Calculated properties

PbZnS2 in Pnma by r2SCAN => atomic volume 23.8 Å^3/atom
PbBi2S4 in R-3m by r2SCAN => total magnetic moment per atom 0.00 μB/atom
RbBF4 in P4/n by HSE06 => calculated min. direct gap 10.52 eV
SrZn2O3 in Immm by r2SCAN => conduction-band density of states effective mass 0.31 m₀, minimum directional electron effective mass 0.29 m₀, electron effective mass in the heaviest direction 0.34 m₀, energy separation to the next conduction band at the CBM 3.00 eV, hole DOS mass 3.47 m₀, effective hole mass mh* along the direction of smallest mass 0.47 m₀
Cu3TaSe4 in P-43m by HSE06 => calculated VBM–CBM gap 2.51 eV; vs measured: band gap = 2.35 eV (sulvanite)
LiAlV4O6 in C2 by r2SCAN+U => highest magnetic moment on any atom 2.15 μ_B, magnetization 0.00 T, ferromagnetic stabilization energy relative to the lowest competing magnetic order -313 meV per magnetic atom
TiTaO4I in Pm, without spin polarization by r2SCAN+rVV10 => density ρ 6.13 g/cm^3, cohesive energy of the solid 6.39 eV atom⁻¹
TiVC2 in P4/mmm by PBEsol => E_f -0.72 eV atom⁻¹
Cu2O in Pn-3m by rigid-ion Morse (force field) => atomic volume 13.0 Å^3/atom; vs measured: volume = 12.97 Å³/atom (diffraction)
BaGdAu2Ge2 in P-3m1 by r2SCAN => atomic volume 24.6 Å^3/atom
V2O3 in P2_1/m, gap: HSE06, wavelength: 589, thickness: 500 by r2SCAN+U => calculated Kane energy parameter of the lowest vertical band-to-band transition 0.00 eV
SrSbH in P2_1/m by r2SCAN => E_f -0.68 eV atom⁻¹
N3O5F in P1 by r2SCAN+D4 => E_f -0.29 eV atom⁻¹
KLi2Bi in Fm-3m by r2SCAN+rVV10 => atomic volume 24.3 Å^3/atom
YbHg2 in P6/mmm by r2SCAN => E_f -0.52 eV atom⁻¹
Cs2CeCl6 in Fm-3m by r2SCAN+U => total magnetic moment per atom 0.00 μB/atom
Mn4Pt3CuSb4 in P-43m by r2SCAN => highest magnetic moment on any atom 4.15 μ_B, magnetization 0.85 T, Fermi-level spin polarization magnitude 51 %, ferromagnetic stabilization energy relative to the lowest competing magnetic order 108 meV per magnetic atom
LiAsF6 in R-3, on the lattice of LiPF6 by PBE => calculated VBM–CBM gap 5.27 eV
SrMg2Ga2N4 in Cm by r2SCAN => density ρ 4.77 g/cm^3, signed distance to the hull of all other phases (positive above) -27 meV/atom, cohesive energy of the solid 4.17 eV atom⁻¹; vs measured: SrMg2Ga2N4 (tetragonal, I4/m): density = 4.77 g/cm³ (173 K, calculated from X-ray cell)
AgBaTeF in P4/nmm by r2SCAN => density ρ 6.49 g/cm^3, signed distance to the hull of all other phases (positive above) -46 meV/atom, cohesive energy of the solid 4.21 eV atom⁻¹
SrCuN in P63/mmc by vdW-DF2 => Voigt–Reuss–Hill shear modulus 29.18 GPa, Hill-averaged Young's modulus 77.49 GPa, elastic constant C11 119.0 GPa, elastic constant C12 86.96 GPa, elastic constant C13 32.47 GPa, elastic constant C33 137.5 GPa
CrCl2·2H2O in C2/m by r2SCAN+U+rVV10 => density ρ 2.35 g/cm^3, signed distance to the hull of all other phases (positive above) -5 meV/atom
beta-GaS in P63/mmc, sheet, 2 layers by LDA => energy of cleavage 0.14 J m-2
rhombohedral CuScO2 by derived from perturbation theory for the dielectric response (r2SCAN) => refractive index for light polarised along the slowest principal axis 2.41, maximum principal value of the scandium Born effective charge tensor 4.31 e
MoTe2 in P2_1/m by PET-OMat-S (machine-learned potential) (remark: doubtful: it includes the strain energy of another functional's geometry) => E_f -0.24 eV atom⁻¹; vs measured: formation enthalpy = -84 kJ/mol (powder, 298.15 K, quoted from O'Hare and Hope)
AlN, -0.5% equibiaxial strain in (0001) by PET-MAD-S 1.6 (machine-learned potential) => atomic volume 10.3 Å^3/atom; vs measured: unstrained AlN (P63mc): volume = 10.43 Å³/atom (diffraction)
Pd7Ag4Ge6 in Im-3m by a learned potential, at 300 K with vibrations, on a structure that the potential relaxed and DFT didn't => MLIP atomic volume at 300 K with phonon contributions 15.93 Å^3/atom
NaCl-type SrSe, at a pressure of 2 GPa by PBEsol0 => calculated minimum direct energy gap 4.617 eV; vs measured: SrSe (NaCl structure, Fm-3m) at ambient pressure: smallest direct gap = 4.47 eV (2 K, at X)
Li4Ca3Si4 in Immm by anisotropic Eliashberg theory in PBEsol => superconducting critical temperature Tc (anisotropic Migdal–Eliashberg) 5.6 K
CaYAu2 in Fm-3m by r2SCAN, from the optical spectrum => intraband plasma energy ħω_p 6.19 eV
Cs2S3 in Cmc2_1 by r2SCAN, of the electrons alone, at long wavelengths => birefringence 0.214, optical refractive index 1.924
RbPbBiF6 in I4mm by r2SCAN => total magnetic moment per atom 0.00 μB/atom